Computed values

Formula  Symmetry  Method  Estimated energy of Ce³⁺'s 5d-4f emission [eV]
LaYS3  Ibca  an estimate of Ce³⁺'s light (PBEsol ΔSCF and a learned potential's force constants, scaled to measurement)  2.65